Compound, Symmetry, Case, Functional, Calculated band gap [eV], observed
alpha-ZrNBr, -, -, HSE06, 2.88, -
BaMg₂As₂, I4/mmm, -, LDA, 0.36, -
MgC₂, P4₂/mnm, "biaxial ε∥ = +1.6%, (110) plane", sX-LDA, 3.48, -
X2-Lu₂SiO₅, -, -, DD-r2SCANH with spin-orbit coupling, 7.71, optical gap = 6.6 eV (8 K)
Zr₃SnO₈, Immm, -, r2SCAN, 3.19, -
Cs2U3WO12, C2/m, -, HSE06, 2.91, -
La2NiZn, P21/m, -, r2SCAN, 0.00, -
CuAs2O6, C2/c, -, HSE06, 3.59, -
Li₂MgPaTe₄, P2/m, -, HSE06, 1.52, -
KGdBeF₆, P2₁/m, -, HSE06, 9.59, -
Hf(CN₂)₂, Pbcn, -, DD-r2SCANH with spin-orbit coupling, 4.82, -
Sc3MgN, Pm-3m, -, r2SCAN, 0.00, -
CoRhNi10, I4/mmm, +2.25% shear strain between [001] and [110], mBEEF, 0.00, -
MgZn₂P₂, P-3m1, -, GW (G0W0 from r2SCAN), 1.39, -
PaHTe, P-6m2, -, HSE06, 0.00, -
Cs₆PbBr₈, R-3, -, r2SCAN+rVV10, 4.46, -